Computed values

La2YInO6 [P2_1/c, no. 14], electron transport
functional: HSE06 + SOC
highest power factor normalised by the relaxation time at 600 K: 7.8 ×10¹⁰ W/(m K² s)
highest power factor normalised by the relaxation time at 900 K: 14 ×10¹⁰ W/(m K² s)

Y2Co2Ni15 [R-3m]
functional: r²SCAN
n(Y 4d) per atom summed over filled states: 2.3
Y 4d-band center vs. EF (occupied states): -2.88 eV
n(Co 3d) per atom summed over filled states: 7.7
Co 3d-band center vs. EF (occupied states): -2.77 eV
n(Ni 3d) per atom summed over filled states: 8.8
Ni 3d-band center vs. EF (occupied states): -2.21 eV

LaScPd2Ge2 [P-3m1, no. 164]
functional: r²SCAN
volume-normalised absorption cross-section of a small spherical particle in water over 400–700 nm: 15 μm²/μm³
volume-normalised absorption cross-section of a small spherical particle in water over 700–1350 nm: 8.7 μm²/μm³

Na3TlPa2Se6 [C2/m, no. 12]
functional: r²SCAN+rVV10
enthalpy of formation: -1.40 eV per atom

Mo2WRu3Ni6 [C2/m, no. 12]
functional: PET-OMat-S (machine-learned potential)
softest optical mode frequency at q = 0 (negative if unstable): 79.94 cm⁻¹

Ca3Cu2O4Br2 [I4/mmm, no. 139], isolated sheet, 1 layer
functional: r²SCAN+D3(BJ)
average nearest-neighbor distance ⟨dNN⟩: 2.263 angstrom
vertical distance between the top and bottom atoms: 9.080 angstrom
cell length a: 3.826 angstrom

VPd5 [P4/mmm]
functional: r²SCAN
incompressibility: 182 GPa

CuAu-ordered CuGaS2, on the lattice of CuAlS2
functional: rSCAN
calculated minimum vertical band gap: 0.944 eV
experimental value: unstrained CuGaS2 (chalcopyrite, I-42d): band gap 2.43 eV

ordered Mg0.75Hg0.25S [P-43m, no. 215], chromium atom occupying a magnesium lattice site
functional: r²SCAN with HSE06 band edges
remark: further charges may be stable
zero-phonon line energy E_ZPL for capture of a hole by the defect with charge 0: 1.61 eV
Franck–Condon shift for hole capture at charge 0: 0.53 eV
⟨ħω⟩ (h⁺ capture, initial q = 0): 31 meV
Huang–Rhys factor S (lower bound, hole capture, q = 0): 16.8
classical hole capture barrier (q = 0): 0.56 eV
Eem (radiative h⁺ capture, initial charge 0): 1.08 eV

Pb5SiC4 [Cm, no. 8]
functional: GGA-PBEsol
electronic density of states near the Fermi level (within about 0.2 eV): 0.383 states/eV per atom

CaU3Ti8O24 [P-1, no. 2]
functional: r²SCAN+U
energy above the ground-state hull: 0.0 meV per atom
mass per unit volume: 5.66 g cm⁻³

K4MgU3O12 [Im-3m]
functional: r²SCAN
energy above the ground-state hull: 16 meV per atom
atomisation energy per atom: 5.75 eV per atom
mass per unit volume: 5.94 g cm⁻³
formation energy per atom including spin-orbit coupling: -3.008 eV per atom

MgSn2O3 [Pnma], (101) surface, ending in Sn (out of SnO) over O (out of Sn2O), Sn, O, Mg, O, 2 Sn (out of Sn2O), O (out of SnO) and O
functional: r²SCAN
E_surf: 0.51 J/m2

Ca2Rh3Ga5 [Ibam, no. 72]
functional: r²SCAN
unscreened Drude plasma energy: 2.59 eV
smallest principal value of unscreened ħω_p: 2.39 eV
lowest plasmon frequency: 14.09 eV
LSPR quality factor −ε′/ε″ (λ = 633 nm): 0.21
αs (opaque sample): 44 %
T_lum (film thickness 10 nm): 30 %

PdCu2Ag [Cmmm, no. 65]
functional: r²SCAN
electric field gradient Vzz at Pd: -3.18 ×10²¹ V/m²
quadrupole asymmetry parameter for palladium: 0.76
Pd quadrupolar coupling constant CQ (absolute value): 50.8 MHz
maximum palladium nuclear quadrupole resonance (NQR) frequency: 14.0 MHz
electric field gradient Vzz at Cu: -1.55 ×10²¹ V/m²
quadrupole asymmetry parameter for copper: 0.75

Heusler LuPd2In [Fm-3m], (100) surface, ending in half a plane of Pd over LuIn
functional: r²SCAN
work function Φ: 4.22 eV

(11-20) Sc6FeSb2 surface [P-62m, no. 189], outermost layer 2 Sc, subsurface FeSb2
functional: r²SCAN
work function Φ: 3.32 eV

Sc2BaSnO6 [R3, no. 146]
functional: GGA-PBEsol
softest optical mode frequency at q = 0 (negative if unstable): 102.3 cm⁻¹
average high-frequency dielectric constant: 4.705
long-wavelength index of refraction (isotropic average): 2.169
double refraction (ne − no): -0.077

LiCuCO3 [P2_1/c, no. 14], chlorine atom occupying an oxygen lattice site, site 4e at 0.14 -0.0 0.32, in the growth that favours it most
functional: r²SCAN with HSE06 band edges
defect formation energy E^f for a mid-gap Fermi level: 2.24 eV

tetragonal MoO2(100) deposited on cubic ZrN(100)
functional: r²SCAN+rVV10
work of separation: 2.19 J/m2
shortest distance across the interface: 2.05 angstrom
work function difference (MoO2 minus ZrN): 4.06 eV

Fe0.72Ta0.07Si0.14P0.07 metallic glass
functional: r²SCAN
remark: a learned potential made the glass; some cells are partly ordered
isochoric specific heat capacity from harmonic phonons at 100 K: 0.216 J g⁻¹ K⁻¹
isochoric specific heat capacity from harmonic phonons at 150 K: 0.297 J g⁻¹ K⁻¹
isochoric specific heat capacity from harmonic phonons at 200 K: 0.342 J g⁻¹ K⁻¹
isochoric specific heat capacity from harmonic phonons at 250 K: 0.367 J g⁻¹ K⁻¹
isochoric specific heat capacity from harmonic phonons at 300 K: 0.382 J g⁻¹ K⁻¹
isochoric specific heat capacity from harmonic phonons at 400 K: 0.399 J g⁻¹ K⁻¹

face-centered cubic Au(111) deposited on orthorhombic CaNb2O4(010)
functional: r²SCAN+rVV10
remark: this method failed a lab check: work of separation
work of separation: 1.34 J/m2

Nb3O7 [I4/mmm, no. 139]
functional: r²SCAN
G: 62 GPa
Young's modulus: 169 GPa

LaCo3B [Imma, no. 74]
functional: r²SCAN
mean atoms-in-molecules (AIM) basin volume for La: 21.2 Å³
mean atoms-in-molecules (AIM) basin volume for Co: 14.2 Å³
mean atoms-in-molecules (AIM) basin volume for B: 9.7 Å³

CrW2Se2S4 [R3m, no. 160]
functional: r²SCAN+rVV10
electron effective mass in the ab plane: 1.1 m_e

Ba8Pt3Pd2 [C2/m, no. 12], neutral palladium antisite on the platinum site (site 2 of 2), 26-atom cell, from the pure elements
functional: MS-PBEl
remark: doubtful: it includes the strain energy of another functional's geometry
formation energy E_f: 0.52 eV

CdAl4Sb4S [R3m]
functional: HSE06 + SOC
ratio of electrical conductivity to relaxation time at 600 K without doping: 3.6e-05 ×10¹⁸ per Ω m s
ratio of electrical conductivity to relaxation time at 900 K without doping: 0.0025 ×10¹⁸ per Ω m s

rhombohedral Bi2Se3
functional: LAK
elastic modulus C33: 27.4 GPa
elastic modulus C44: 10.8 GPa
elastic modulus C66: 26.7 GPa

rock-salt YN [Fm-3m], Ru substituting for Y, 25% Ru
functional: r²SCAN
cell length a: 4.816 angstrom
average bond length at the dopant site (6 nearest neighbors): 2.439 angstrom
relative change in volume per atom: -4.787 %

Ag2SiS3 [Cc, no. 9]
functional: r²SCAN
C44: 14.2 GPa
C55: 11.9 GPa
C66: 9.8 GPa
C15: 7.6 GPa
C25: -6.5 GPa
C35: -1.4 GPa

cubic RhSi(100) deposited on monoclinic YTaO4(11-1)
functional: r²SCAN+rVV10
shortest distance across the interface: 1.73 angstrom
interface dipole: 0.376 eV

Hf3Cu2Al7 [R-3m, no. 166]
functional: r²SCAN
lightness (L*): 81
redness (a*): -1
b* value: 2
CIELAB chroma C*: 2